Simulation summary

GaMn3C2 (P63/mmc) was studied in r2SCAN meta-GGA, where its bulk modulus equals 178 GPa.

CrPdP (P-62m) was studied in r2SCAN meta-GGA, where its bulk modulus equals 151 GPa.

BeRuFe3V2Si (Pmm2) was studied in r2SCAN meta-GGA, where its bulk modulus equals 265 GPa.

K2Au2SeS3 (Amm2) was studied in DFT (PBEsol), where its bulk modulus equals 26 GPa.

Li8AgAuBr6 (Immm) was studied in PET-OMAD-S (machine-learned potential), where its bulk modulus equals 27 GPa.

GaZr4Ge7 (I-4m2) was studied in r2SCAN meta-GGA, where its bulk modulus equals 118 GPa.

Fe4KSb12 skutterudite was studied in r2SCAN meta-GGA, where its bulk modulus equals 67 GPa. Experiment gives it a bulk modulus of 77 GPa (filled skutterudite, 300 K, high-pressure synchrotron powder XRD).

SnLa4SbTe2 (P2/m) (constrained to the La4SnAsTe2 lattice) was studied in MACE-MPA-0 (machine-learned potential), where its bulk modulus equals 57 GPa.

Within r2SCAN+U, NiSeO4 (Pmn21) is found to have a bulk modulus of 88 GPa.

Within r2SCAN+rVV10, SnAg3Se2S2 (C2) is found to have a bulk modulus of 58 GPa.

tantalum arsenide (I41md) was studied in r2SCAN meta-GGA, where its bulk modulus equals 188 GPa.

Ag2Pd6ZrHf3 (I4mm) was studied in DFT (PBEsol), where its bulk modulus equals 167 GPa.